Computed values

Compound	Space group	Functional	Result	lab value
Sr2Si5N8	Pmn21	PBE0	calculated minimum vertical gap between the valence and conduction bands 5.26 eV	optical gap = 4.68 eV (at an unstated temperature, by diffuse reflection, on a powder)
La2BeO4	Pnma	HSE	calculated minimum vertical gap between the valence and conduction bands 4.40 eV; density 5.58 g/cm3	-
Ca2CoNbO6	P21/m	HSE	calculated minimum vertical gap between the valence and conduction bands 3.10 eV	-
AsF5	P63/mmc	HSE	calculated minimum vertical gap between the valence and conduction bands 7.63 eV	-
C9H13NO3S2	Pmn21	HSE	calculated minimum vertical gap between the valence and conduction bands 4.55 eV; calculated E_g^SOC 4.55 eV	-
YVOSe2	C2/m	HSE	calculated minimum vertical gap between the valence and conduction bands 0.53 eV	-
Cu2CdSiS4	I-42m	HSE	calculated minimum vertical gap between the valence and conduction bands 2.36 eV	Cu2CdSiS4 (orthorhombic, Pmn21): band gap = 2.45 eV
Ba4LuYGa2O10	P-1	HSE	calculated minimum vertical gap between the valence and conduction bands 5.01 eV; calculated E_g^SOC 4.99 eV	-